{"formula": "RbRh(SO4)2", "sg": "C2/m, No. 12", "xc": "r2SCAN+rVV10", "magnetic moment [μB/atom]": 0.0}
{"formula": "KDy(SO4)2", "sg": "P-3m1", "xc": "r²SCAN", "formation energy [eV/atom]": -2.2}
{"formula": "CuHgSI", "sg": "Pna21", "xc": "r2SCAN+rVV10", "density [g/cm³]": 6.81, "energy above competing phases [meV/atom]": 19, "cohesive energy [eV/atom]": 2.62, "lab value": "CuHgSI (orthorhombic, low-temperature): density = 6.71 g/cm³"}
{"formula": "L10 TiGa", "xc": "GGA-PBEsol", "density of states within about 0.2 eV of the Fermi level [states/eV per atom]": 0.699, "mean Fermi velocity [10⁵ m/s]": 4.251, "Drude plasma energy (mean over directions) [eV]": 4.974, "Drude plasma energy (in the basal plane) [eV]": 5.260, "Drude plasma energy (along c) [eV]": 4.346, "resistivity times mean free path, ρλ (mean over directions) [10⁻¹⁶ Ω m²]": 9.398}
{"formula": "Th3Zr2Pt5Sn5", "sg": "R3m", "xc": "r²SCAN", "density [g/cm³]": 11.12, "energy above competing phases [meV/atom]": 28, "cohesive energy [eV/atom]": 6.07}
{"formula": "YBi2O4F", "sg": "P4/mmm, No. 123", "xc": "PET-OMat-S (machine-learned potential)", "lowest optical phonon at the zone centre (negative if imaginary) [cm⁻¹]": -93.17}
{"formula": "NbC2", "sg": "P6/mmm", "case": "on the lattice of NbB2", "xc": "r²SCAN", "density of states within about 0.2 eV of the Fermi level [states/eV per atom]": 0.494, "mean Fermi velocity [10⁵ m/s]": 7.798}
{"formula": "Na8Sr3MgNi4F24", "sg": "P1", "xc": "r²SCAN", "remark": "the magnetic order is undecided", "largest atomic moment [μB]": 1.70, "magnetisation [T]": 0.09, "lead of parallel spins over the best other order [meV per magnetic atom]": -27}
{"formula": "Li2MnF5", "sg": "C2/c, No. 15", "xc": "r2SCAN+U", "magnetic moment [μB/atom]": 0.0}
{"formula": "Cs2TeI4", "sg": "P4/mmm, No. 123", "xc": "HSE", "calculated least direct gap [eV]": 1.98}
{"formula": "TiMoP4", "sg": "Cm", "xc": "PET-OMAD, quasi-harmonic to first order (on a structure that the potential relaxed and DFT didn't)", "mean linear thermal expansion at 300 K by a learned potential [10⁻⁶/K]": 8.0, "mean linear thermal expansion from 300 to 1000 K by a learned potential [10⁻⁶/K]": 8.9, "mean Grüneisen parameter at 300 K by a learned potential": 1.41}
{"formula": "MoSeTe", "sg": "P2_1/m, No. 11", "case": "sheet, 1 layer thick", "xc": "PBE+D3(BJ)", "cleavage energy [J/m2]": 0.5}
{"formula": "α-GeTe", "sg": "R3m", "case": "at 1.5 GPa", "xc": "PET-OMAD-S (machine-learned potential)", "bulk modulus [GPa]": 46, "lab value": "GeTe (rhombohedral, R3m) at ambient pressure: bulk modulus = 38.7 GPa (ceramic, 300 K, derived from ultrasonic sound velocities)"}
{"formula": "CsNa2Ag3P2", "sg": "R-3m, No. 166", "case": "temperature: 300", "xc": "Boltzmann equation in PET-MAD (on a structure that the potential relaxed and DFT didn't)", "mean lattice thermal conductivity at 300 K by the Boltzmann equation in a learned potential [W/(m K)]": 0.60, "lattice thermal conductivity in its best direction at 300 K by the Boltzmann equation in a learned potential [W/(m K)]": 0.70, "lattice thermal conductivity in its worst direction at 300 K by the Boltzmann equation in a learned potential [W/(m K)]": 0.50, "ratio of the best direction's lattice thermal conductivity to the worst's at 300 K by the Boltzmann equation in a learned potential": 1.39, "mean lattice thermal conductivity with one isotope of each element at 300 K by the Boltzmann equation in a learned potential [W/(m K)]": 0.60, "mean width of the phonons, as a share of their frequency, at 300 K by the Boltzmann equation in a learned potential [%]": 6.2}
{"formula": "ZrSiO4", "sg": "F-43m", "xc": "SevenNet-0 (machine-learned potential)", "remark": "without LO-TO splitting", "highest zone-center phonon [cm-1]": 1044, "lab value": "ZrSiO4 (zircon, tetragonal, I41/amd): highest zone-centre phonon = 1008 cm⁻¹ (Raman spectroscopy)"}
{"formula": "GdSI", "sg": "Pmmn, No. 59", "xc": "GGA-PBE", "density [g/cm³]": 4.39, "energy above competing phases [meV/atom]": -24, "cohesive energy [eV/atom]": 4.53, "lab value": "GdSI (hexagonal, P-6): density = 4.98 g/cm³ (X-ray density)"}
{"formula": "Al5CrO8(OH)2", "sg": "P1, No. 1", "xc": "r2SCAN+U", "density [g/cm³]": 4.02, "energy above competing phases [meV/atom]": 31}
{"formula": "CdCl2", "sg": "R-3m", "xc": "HSE06@PBE", "calculated band gap [eV]": 4.8, "lab value": "band gap = 6.4 eV (single crystal, near-normal-incidence reflectance)"}
{"formula": "BaAg2GeAs", "sg": "I4mm", "xc": "r²SCAN", "resistivity at 300 K [μΩ cm]": 24}
{"formula": "H4FeMnO4", "sg": "P2/m", "xc": "HSE", "remark": "not the ground state", "largest spin moment on one atom [μB]": 4.316}
{"formula": "Na5NpO6", "sg": "C2/m", "xc": "r²SCAN", "formation energy [eV/atom]": -2.3}
{"formula": "SnGe", "sg": "P63mc", "case": "+2.4% uniaxial strain along [0001], other dimensions held", "xc": "GGA-PBEsol", "lowest optical phonon at the zone centre (negative if imaginary) [cm⁻¹]": 39.71}
{"formula": "Rb4BaSrAg2", "sg": "R3m", "xc": "PBEsol with the coupling to phonons", "Sommerfeld coefficient γ [mJ/(mol K²)]": 14.85}
{"formula": "γ-TiAl", "sg": "P4/mmm", "case": "-1.5% biaxial strain in the (001) plane", "xc": "r²SCAN", "resistivity times mean free path, ρλ (in the basal plane) [10⁻¹⁶ Ω m²]": 8.143, "resistivity times mean free path, ρλ (along c) [10⁻¹⁶ Ω m²]": 10.81, "energy relative to the unstrained cell [meV/atom]": 4.514, "mean in-plane stress, positive in tension [GPa]": -2.907}